DFT results

[PBEsol] orthorhombic Rh5 Ru1 Y6 in Cmmm: elastic Debye temperature = 286.2 K
[r2SCAN shifted to the HSE06 gap] K3NpF6 in P21/c: theoretical onset above band gap = 1.98 eV, onset of direct absorption at 10 per μm = 4.85 eV, direct absorption at 589 nm = 0.00 per μm, efficiency of an ideal solar cell 0.5 μm thick by direct absorption = 1.1 %
[HSE06] Rb2Sn(OH)6 in R-3: theoretical least direct gap = 5.63 eV, theoretical band gap with spin-orbit coupling = 5.62 eV, theoretical least direct gap with spin-orbit coupling = 5.62 eV
[HSE06+D3] B2O3 in P212121: energy of formation = -2.43 eV per atom [observed: B2O3 (amorphous): formation enthalpy -297.6 kcal/mol (298 K, glass)]
[r²SCAN] cubic Nb3 Pd1(321) surface in Pm3̄n: work function = 3.91 eV
[r²SCAN] Ca3Al2N4 in Pnna, at 300 K: lattice thermal conductivity = 4.3 W/(m K), isotopically pure lattice thermal conductivity = 4.3 W/(m K), lattice thermal conductivity in 100 nm grains = 3.5 W/(m K), lattice thermal diffusivity = 1.9 mm²/s, isochoric heat capacity = 2.25 MJ/(m³ K), heat capacity weighted anharmonic linewidth percent of frequency = 2.0
[r2SCAN + spin-orbit coupling] diopside-type CaMgGe₂O₆, mobile holes (h⁺): highest power factor over relaxation time (300 K) = 14 ×10¹⁰ W/(m K² s), highest power factor over relaxation time (600 K) = 22 ×10¹⁰ W/(m K² s), highest power factor over relaxation time (900 K) = 23 ×10¹⁰ W/(m K² s)
[r2SCAN+rVV10] InP(100) with a Li₂S(110) overlayer, lattice match 4: work of separation = 0.626 J/m², shortest distance across = 2.59 Å, interface dipole = -0.703 eV
[r²SCAN] cubic V (vanadium) in Im3̄m: density of states within about 0.4 eV of the Fermi level = 1.611 states/eV per atom
[r²SCAN] hexagonal Ac1 N3 Zn3 in P6₃/m: electrons per atom (filled shells, Zn 3d) = 9.9, band centre from the valence band top (filled shells, Zn 3d) = -6.64 eV, electrons per atom (filled shells, Ac 6d) = 1.5, band centre from the valence band top (filled shells, Ac 6d) = -3.53 eV, electrons per atom (filled shells, Ac 5f) = 0.5, band centre from the valence band top (filled shells, Ac 5f) = -2.79 eV
[r²SCAN] tetragonal Ba1 Pt6 Sb4 in I4̄2m: mean interband ε2 from 800 to 2500 nm = 33
[r²SCAN] monoclinic O8 P2 Sn1 Ti1 in P2₁/m, temp. 300 K: lattice thermal conductivity (a) = 3.0 W/(m K), lattice thermal conductivity (b) = 3.5 W/(m K), lattice thermal conductivity (c) = 2.1 W/(m K)
[r2SCAN+U] tetragonal Cu2 O4 Ra1 Sr1 in P4/mmm: energy of formation = -1.84 eV per atom
[r2SCAN+rVV10] Si(111) with a PbCl₂(001) overlayer: shortest distance across = 2.17 Å
[r²SCAN] trigonal LaGeBO₅ (lanthanum borogermanate) in P3₁: volume = 12.2 Å³ per atom [observed: volume 12.23 Å³/atom (diffraction)]
[r²SCAN] monoclinic Os1 Sb1 Te1 in P2₁/c: strongest infrared line = 190 cm-1, strongest infrared line's intensity = 284 km/mol, total infrared intensity = 1142 km/mol, highest polar longitudinal frequency = 249 cm-1